First-principles data

1. thorutite (thorium titanate): hybrid DFT (HSE06) formation energy -3.49 eV/atom; vs lab value: formation enthalpy = -3097 kJ/mol (298 K, oxide melt drop solution calorimetry)
2. Ta<sub>3</sub>Co<sub>3</sub>Sb<sub>4</sub> (I-43d): DFT (r2SCAN) formation energy -0.02 eV/atom
3. TiO(OH)<sub>2</sub> (metatitanic acid) (Amm2): r2SCAN+D4 formation energy -2.16 eV/atom
4. AlO(NO<sub>3</sub>) (P2<sub>1</sub>/m): r2SCAN+rVV10 formation energy -1.47 eV/atom
5. HfSi6C7 (R3m): DFT (PBE) formation energy -0.18 eV/atom
6. KVO<sub>3</sub> (potassium metavanadate) (Pbcm): DFT (r2SCAN) formation energy -2.54 eV/atom; vs lab value: formation enthalpy = -1170 kJ/mol (orthorhombic)
7. CaHg<sub>4</sub>F<sub>10</sub> (R-3m): r2SCAN+rVV10 formation energy -2.18 eV/atom
8. tetragonal lanthanum fluoride selenide: DFT (r2SCAN) formation energy -3.35 eV/atom
9. Na<sub>3</sub>FeF<sub>6</sub> (sodium hexafluoroferrate) (R3): r2SCAN+U formation energy -2.89 eV/atom
10. Cs<sub>3</sub>BiTe<sub>4</sub> (Cmc2<sub>1</sub>): DFT (PBE) formation energy -0.64 eV/atom
11. TaPdIn (F-43m): DFT (r2SCAN) formation energy -0.12 eV/atom
12. RuPo<sub>2</sub> (P-31m): r2SCAN+rVV10 formation energy 0.02 eV/atom
13. Fr4CdP2 (P63/mmc): r2SCAN+rVV10 formation energy -0.35 eV/atom
14. AlNbCl<sub>8</sub> (Cmcm): r2SCAN+rVV10 formation energy -1.67 eV/atom
15. TiReTc (Cmcm): DFT (PBEsol) formation energy -0.37 eV/atom
16. RuZnH<sub>2</sub> (R-3m): DFT (r2SCAN) formation energy 0.12 eV/atom